Simulation summary

Task: estimate the DFT (r2SCAN) result for PtAg₂Zn₆ [No. 15].
Answer: calculated band gap 0.00 eV

Task: estimate the mBEEF result for a freestanding sheet of WTe₂ [No. 31] (layer count 2).
Answer: calculated band gap 0.00 eV
Experiment gives WTe2 (1T' monolayer, Pmn21) a band gap of 0.06 eV (monolayer, film, doped, ARPES).

Task: estimate the HISS result for the (11-20) surface of Sc2PBi [R-3m] (3.8 Å film).
Answer: calculated band gap 1.40 eV

Q: What does QSGW with the vertex give for tetragonal BiOBr [No. 129] (structure from r2SCAN with the rVV10 vdW correction)?
A: The calculated band gap is 3.70 eV.
When BiOBr (P4/nmm) is measured, the band gap is 2.8 eV.

Q: What does r2SCANh give for LiNb₃O₅F₆ [No. 15]?
A: The calculated band gap is 4.56 eV.

Q: What does v2-sregTM give for MnB₄ [No. 58]?
A: The calculated band gap is 0.00 eV.

Task: estimate the hybrid DFT (HSE06) result for Ra₂EuTeO₆ [No. 225].
Answer: calculated band gap 0.85 eV

Task: estimate the hybrid DFT (HSE06) result for Li₄Tc₂ON₄ [No. 51].
Answer: calculated band gap 1.05 eV

Q: What does LAK give for V₅CoSi₂ [No. 115]?
A: The calculated band gap is 0.00 eV.

Task: estimate the DFT (r2SCAN) result for AlInWO₆ [No. 149] (+2% (101̄0) biaxial strain, out-of-plane dimension fixed).
Answer: calculated band gap 2.59 eV

Q: What does hybrid DFT (HSE06) give for CsRb₂MnH₆ [No. 225]?
A: The calculated band gap is 1.99 eV.

Task: estimate the hybrid DFT (HSE06) result for TiSnGe₂Se₆ [No. 146].
Answer: calculated band gap 1.05 eV

Q: What does hybrid DFT (HSE06) give for Y₂GeO₅ [No. 15]?
A: The calculated band gap is 5.87 eV.

Task: estimate the MS0 result for TiRuNi₃Al₃ [No. 38] (uniaxial strain ∥ [100]: -0.8%).
Answer: calculated band gap 0.00 eV

Task: estimate the hybrid DFT (HSE06) result for Pd₄CuIn [No. 156] (using the Ag₄CuIn cell parameters).
Answer: calculated band gap 0.00 eV

Q: What does BEEF-vdW give for Nb₄GaSi [No. 97] (using the Zr₄GaSi cell parameters)?
A: The calculated band gap is 0.00 eV.